| Crystal | Symmetry | System | experiment | Method | Remark | Result |
|---|---|---|---|---|---|---|
| Hf2Ni21B6 | Fm-3m | - | - | r2SCAN | - | optical reflectivity R at 450 nm 50 %; optical reflectivity R at 550 nm 53 %; optical reflectivity R at 633 nm 55 %; optical reflectivity R at 650 nm 55 % |
| Hf5Ga2Sb | Fmmm | tin-on-antimony substitution, site fraction 1/4 | - | PET-MAD-S 1.6 (machine-learned potential) | - | substitution energy 0.6 eV |
| Li3Pd | Fm-3m | (110) surface, ending in Li3Pd over Li3Pd | - | r2SCAN | - | WF 3.2 eV |
| MnCr2SbO8 | Cmmm | - | - | r2SCAN | - | Curie transition temperature 218 K; magnetic ordering temperature in the mean-field approximation 356 K; Weiss temperature 21 K; spin-wave bandwidth 147 meV |
| hexagonal close-packed ruthenium | - | - | volume = 13.55 Å³/atom (diffraction) | LDA | - | volume 13 Å^3/atom |
| GaAl4Sb5 | Imm2 | - | - | r2SCAN | - | temperature coefficient of the band gap at 300 K -0.35 meV/K; ΔE_g(ZPR) -51 meV; total bandgap shift (zero-point + thermal) at 300 K -125 meV; E_g(300 K) − E_g(0 K) -74 meV; average electronic contribution to the dielectric constant 10.90 |
| Ca2ScSbO6 | C2/m | - | - | r2SCAN | - | elastic stiffness constant C46 -4.7 GPa |
| C15H10ClNO2 | P-1 | - | - | r²SCAN+rVV10 | - | modulus of rigidity 4.5 GPa; modulus of elasticity 12.1 GPa; Poisson ratio 0.35; mass density 1.52 g/cm3; K 13.4 GPa; A^U 2.9 |
| NaLiBeF4 | Pnma | - | - | r²SCAN with spin–orbit coupling | - | spin-orbit-induced spin splitting in the valence band 0.00 meV; spin-splitting coefficient α_VB 0.00 eV Å; spin-orbit-induced spin splitting in the conduction band 0.00 meV; spin-splitting coefficient α for conduction electrons 0.00 eV Å |
| Ti4FeRh5 | P4/mmm | - | - | r2SCAN | - | electric field gradient V_zz at Fe -6.04 ×10²¹ V/m²; electric field gradient asymmetry η at the iron nucleus 0.00 |
| Ca2MgY | P4mm | - | - | HSE06 | doubtful: it includes the strain energy of another functional's geometry | E_f 0.0 eV per atom |
| K2TiSi3O9 | R3 | - | - | r2SCAN | - | ε_inf 2.81; ε_ionic 7.02; refractive index 1.68; linear birefringence 0.056; R (below E_g) 0.064; α_e 19.3 Å³ per formula unit |